Within derived from HSE06 and from r2SCAN's bands fitted to HSE06's (with spin-orbit coupling), PZT 25/75 (No. 107) (temperature: 300, bands: hse06, carriers: holes, doping: 19) is found to have a calculated energy gap including spin-orbit interaction of 3.25 eV.
IrTe6Br3 (No. 167) (gap: HSE06, wavelength: 589, thickness: 500) was studied in HSE06, changed by as much as spin-orbit coupling changes PBE's, where its calculated energy gap including spin-orbit interaction equals 1.37 eV.
BeIn2At4 (No. 4) (gap: HSE06, wavelength: 589, thickness: 500) was studied in HSE06, changed by as much as spin-orbit coupling changes PBE's, where its calculated energy gap including spin-orbit interaction equals 1.93 eV.
Within r2SCAN's bands with HSE06's correction to the gap (with spin-orbit coupling), thallium indium diselenide (No. 160) (temperature: 600, carriers: electrons, doping: 19) is found to have a calculated energy gap including spin-orbit interaction of 0.67 eV. When TlInSe2 (I4/mcm) is measured, the band gap is 1.2 eV (indirect).
Within derived from HSE06 and from r2SCAN's bands fitted to HSE06's (with spin-orbit coupling), BeO (Pbam) (temperature: 300, bands: hse06, carriers: holes, doping: 19) is found to have a calculated energy gap including spin-orbit interaction of 9.35 eV. In experiments on BeO (wurtzite, P63mc), the band gap is 10.6 eV.
double perovskite Ba2ZnMoO6 (temperature: 300, carriers: holes, doping: 19) was studied in r2SCAN's bands with HSE06's correction to the gap (with spin-orbit coupling), where its calculated energy gap including spin-orbit interaction equals 3.73 eV.
Within derived from HSE06 and from r2SCAN's bands fitted to HSE06's (with spin-orbit coupling), ZnBe4Se5 (No. 119) (temperature: 300, bands: hse06, carriers: holes, doping: 19) is found to have a calculated energy gap including spin-orbit interaction of 3.27 eV.
Within r2SCAN's bands with HSE06's correction to the gap (with spin-orbit coupling), RbNaPb2O3 (No. 155) (temperature: 300, carriers: holes, doping: 19) is found to have a calculated energy gap including spin-orbit interaction of 2.56 eV.
potassium germanium bromide (No. 198) (gap: HSE06, wavelength: 589, thickness: 500) was studied in HSE06, changed by as much as spin-orbit coupling changes PBE's, where its calculated energy gap including spin-orbit interaction equals 3.79 eV.
Within r2SCAN's bands with HSE06's correction to the gap (with spin-orbit coupling), strontium hydride (No. 194) is found to have a calculated energy gap including spin-orbit interaction of 2.17 eV.
Within r2SCAN's bands with HSE06+D3's correction to the gap (with spin-orbit coupling), CaMgAsI (No. 164) (temperature: 300, carriers: holes, doping: 19) is found to have a calculated energy gap including spin-orbit interaction of 2.35 eV.
Within derived from HSE06 and from r2SCAN's bands fitted to HSE06's (with spin-orbit coupling), defect chalcopyrite zinc gallium selenide (temperature: 300, bands: hse06, carriers: holes, doping: 19) is found to have a calculated energy gap including spin-orbit interaction of 2.38 eV. Experiment gives it a band gap of 2.2 eV (defect chalcopyrite, 298 K, approximate).